Values from experiment

formula	cell volume V (measured) [Å³]
Ce2Si3Rh (P-62c, 24 atoms per cell, diffraction)	498.9
ErFe4B (P6/mmm, 12 atoms per cell, diffraction)	153.2
Ba2CdAs2 (Cmc21, Z = 4, single crystal, single-crystal X-ray diffraction)	643.6
Ti4SiC3 (P63/mmc, Z = 2)	184.5
Ca2AlFeAsO3 (P4/nmm, Z = 2, polycrystal, powder X-ray diffraction)	212.4
LuB2Ru (Pnma, Z = 4, diffraction)	190.9
LaCu6 (P21/c, Z = 4, diffraction)	427.2
Mo6Co7 (W6Fe7 type (D8_5), R-3m, Z = 3, ideal composition, hexagonal axes, X-ray diffraction)	504.8
POF2Cl (Pnma, 40 atoms per cell, 120 K, X-ray diffraction)	734.9
La5FeRe3O16 (P-1, 25 atoms per cell, diffraction)	322.8
Dy2Ti2O7 (pyrochlore, Fd-3m, Z = 8)	1032
CuGa2 (tetragonal, P4/mmm, Z = 1, cell with 3 atoms)	46.77
MgLu2Se4 (Fd-3m, Z = 8, powder, experimental value quoted from ICSD)	1493
C8H10FeO4 (P-1, 46 atoms per cell, 298 K, diffraction)	432.1
C3H6ON6 (P21/c, 64 atoms per cell, 295 K, diffraction)	653.8
Co3Mo3C (Fd-3m, Z = 16, 295 K, time-of-flight powder neutron diffraction)	1352
KAl3(SO4)2(OH)6 (alunite, R-3m, hexagonal axes, Z = 3)	731.5
Nb2FeO6 (Pbcn, Z = 4, diffraction)	411.4
EuB6 (Pm-3m, Z = 1, single crystal)	73.28